{"formula": "hexagonal CW", "lab value": "volume 10.32 Å³/atom (diffraction)", "xc": "PET-OMAD-S (machine-learned potential)", "volume per atom [Å³ per atom]": 10.3}
{"formula": "NiAs-type AsTi", "xc": "PET-OMAD-S (machine-learned potential)", "volume per atom [Å³ per atom]": 17.0}